Computed values

At the r2SCAN+rVV10 level, triclinic C15H24N2O4 (No. 1) shows an elastic constant (C45) of 3.6 GPa, an elastic constant (C46) of -0.4 GPa and an elastic constant (C56) of -0.1 GPa. According to r2SCAN+rVV10, orthorhombic ordered Hg0.5Cd0.5Te (No. 60) has a formation energy of -0.31 eV/atom. According to HSEsol, cubic double perovskite strontium aluminum niobate has a theoretical band gap of 4.54 eV. According to DFT (r2SCAN), orthorhombic HfFeSi2 (hafnium iron silicide) (No. 71) has a formation energy of -0.58 eV/atom. At the hybrid DFT (HSE06) level, orthorhombic lanthanum tantalum oxynitride (No. 69) shows a theoretical least direct gap of 1.67 eV, a theoretical band gap with spin-orbit coupling of 1.60 eV and a theoretical least direct gap with spin-orbit coupling of 1.62 eV. Measurements on LaTaON2 (alloy, Imma) find a band gap of 2.0 eV (optical measurement). Measurements on LaTaON2 (phase not stated) find an optical gap of 2.0 eV (powder, diffuse reflectance onset). According to HSE06 with spin–orbit coupling, holes in tetradymite-type Sb2Te2Se (No. 166) has a Seebeck coefficient at 600 K (doping 1e+18 per cm³) of 84 μV/K, a Seebeck coefficient at 600 K (doping 1e+19 per cm³) of 218 μV/K and a Seebeck coefficient at 600 K (doping 1e+20 per cm³) of 178 μV/K. According to DFT (r2SCAN), trigonal YHf2N3 (yttrium hafnium nitride) (No. 164) (+2% uniaxial strain along [0001], other dimensions held) has a density of states within about 0.2 eV of the Fermi level of 0.250 states/eV per atom, an energy relative to the unstrained cell of 6.679 meV/atom and a uniaxial stress, positive in tension of 8.458 GPa. According to r2SCAN+rVV10 and r2SCAN, Ag3InGa2Se6 (I-4) has a mean electronic permittivity of 7.92. According to DD-RSH-CAM, a missing oxygen atom (v_O) in tetragonal SrCu2O2 (strontium copper oxide) (No. 141) (remark: further charges may be stable) has a transition level above valence band (+2/+1) of 0.44 eV, a transition level below conduction band (+2/+1) of 3.75 eV, a transition level above valence band (+1/0) of 1.42 eV, a transition level below conduction band (+1/0) of 2.77 eV, a transition level above valence band (0/-1) of 3.90 eV and a transition level below conduction band (0/-1) of 0.29 eV. At the DFT (r2SCAN) level, Zr2FeRu (P4/mmm) shows an electrons per atom (filled shells, Zr 4d) of 3.0, a band centre from the Fermi level (filled shells, Zr 4d) of -2.45 eV, an electrons per atom (filled shells, Fe 3d) of 6.9, a band centre from the Fermi level (filled shells, Fe 3d) of -1.62 eV, an electrons per atom (filled shells, Ru 4d) of 7.4 and a band centre from the Fermi level (filled shells, Ru 4d) of -2.63 eV. According to r2SCAN+rVV10, La8Ge3Te4S (R-3m) has a colour CIELAB (L*) of 62, a colour CIELAB (a*) of 0.00, a colour CIELAB (b*) of -1 and a colour CIELAB (C*) of 1. At the PET-OMat-S (machine-learned potential) level, monoclinic AgMgInS3 (silver magnesium indium sulfide) (No. 8) shows a volume of 24.5 Å³/atom. At the r2SCAN+U level, Sr2FeTaO6 (P21/c) shows a rms displacement at 298 K (Sr, a) of 0.082 Å, a rms displacement at 298 K (Sr, b) of 0.089 Å, a rms displacement at 298 K (Sr, c) of 0.083 Å, a rms displacement at 298 K (Fe, a) of 0.061 Å, a rms displacement at 298 K (Fe, b) of 0.061 Å and a rms displacement at 298 K (Fe, c) of 0.061 Å. At the r2SCAN+rVV10 level, hexagonal Y6ZnSb2 (yttrium zinc antimonide) (No. 189) shows a formation energy of -0.76 eV/atom. According to DFT (r2SCAN), hexagonal Sm-Au-Sn compound SmAuSn (No. 186) has a mean phonon frequency (Sm) of 105 cm-1, a mean phonon frequency (Au) of 76 cm-1 and a mean phonon frequency (Sn) of 127 cm-1. According to DFT (r2SCAN), monoclinic manganese thiochromite (No. 12) has a rms displacement along one axis at 0 K (Mn) of 0.050 Å, a rms displacement along one axis at 0 K (Cr) of 0.042 Å and a rms displacement along one axis at 0 K (S) of 0.048 Å.